Computed values

Task: estimate the GW (G0W0@r2SCAN) result for Sr2Sb2O2S3 (space group #12) ((001) biaxial strain, ε = -1.2%).
Answer: calculated lowest direct bandgap 2.103 eV
Experiment gives unstrained Sr2Sb2O2S3 (P21/c) a band gap of 2.44 eV (powder, diffuse reflectance).

Q: What does QSGW with the vertex give for ordered Mg0.5Zn0.5S (space group #115)?
A: The fundamental gap from vertex-corrected quasiparticle self-consistent GW is 4.66 eV and the minimum direct band gap from QSGW with vertex corrections is 4.66 eV.

Task: estimate the r²SCAN result for Cd2BeO3 (space group #36) (remark: signs depend on the cell's orientation).
Answer: piezoelectric coefficient e15 0.41 C m⁻², piezoelectric coefficient e24 0.34 C m⁻², piezoelectric coefficient e31 0.63 C m⁻², piezoelectric coefficient e32 0.90 C m⁻² and piezoelectric coefficient e33 -2.02 C m⁻²

Q: What does PBEsol give for Sn3As2Se3S3 (space group #1)?
A: The formation energy from the elements is -0.25 eV atom⁻¹.